rocksalt NbC by DFT (PBEsol) -> volume per atom 11.0 Å³ per atom [measured: volume = 11.16 Å³/atom (diffraction)]
MnTlAs (P4/nmm) by r2SCAN+rVV10 -> net spin moment 0.00 μB/atom